Q: What does an estimate of Ce³⁺'s light (PBEsol ΔSCF and a learned potential's force constants, scaled to measurement) give for rhombohedral CaSiF6 (R-3)?
A: The predicted energy of the 5d–4f luminescence of Ce³⁺ is 4.46 eV.

Q: What does an estimate of Ce³⁺'s light (PBEsol ΔSCF and a learned potential's force constants, scaled to measurement) give for orthorhombic CaSiN2 (P212121)?
A: The predicted energy of the 5d–4f luminescence of Ce³⁺ is 2.34 eV.